With HSE06, we obtain for 24R-carborundum a calculated band gap of 2.61 eV. In experiments on SiC (R3m), the band gap is 2.73 eV (24-layer polytype, optical). Calculations on Sr2Ba2Sb2S in I4/mmm, tetragonal with HSE06 yield a calculated band gap of 1.16 eV. With r²SCAN, we obtain for Sn2TiBaO6 in P4mm, tetragonal a calculated band gap of 1.57 eV. With r²SCAN, we obtain for AlSeO4F in C2/c, monoclinic a calculated band gap of 4.43 eV. Calculations on CuNa6Cl8 in I4/mmm, tetragonal with HSE06 yield a calculated band gap of 2.48 eV. With HSEsol+SOC, we obtain for Mg2AuRh in Fm-3m (on the lattice of Mg2AuAg) a calculated band gap of 0.00 eV. With HSE06, we obtain for C8H6Br2Cl2CuN4 in P21/c, monoclinic a calculated band gap of 2.65 eV. With HSE06, we obtain for SnAl2GeSb2Te8 in Pm, monoclinic a calculated band gap of 0.40 eV. Calculations on SnSSe in P63mc (+3% biaxial strain in the (0001) plane, other dimensions held) with HSE06 yield a calculated band gap of 1.38 eV. When SnSSe (alloy, P-3m1) is measured, the band gap is 1.59 eV (nanostructure, diffuse reflectance). Calculations on LaIBr2 in Cmc21, orthorhombic (uniaxial strain ∥ [100]: +1%) with HISS yield a calculated band gap of 4.01 eV. With r2SCAN+rVV10, we obtain for GeSb4Se4 in P-3m1 (remark: without spin-orbit coupling) a calculated band gap of 0.00 eV. With HSE06, we obtain for SnZrSeS3 in Pmn21, orthorhombic a calculated band gap of 0.81 eV. Calculations on Bi2Cu2Se5 in C2/m with r2SCAN+rVV10 yield a calculated band gap of 0.00 eV. With r²SCAN, we obtain for Fe5B12N12S5 in C2/m, monoclinic a calculated band gap of 0.17 eV. Calculations on γ-gallium(II) selenide in R3m, rhombohedral (uniaxial strain ∥ [11-20]: +0.5%) with r2SCANh yield a calculated band gap of 1.93 eV. In the lab, unstrained GaSe (R3m) shows a band gap of 2.0 eV. With HSEsol, we obtain for SnTiO4 in P212121, orthorhombic (same cell size and shape as TiVO4) a calculated band gap of 4.65 eV.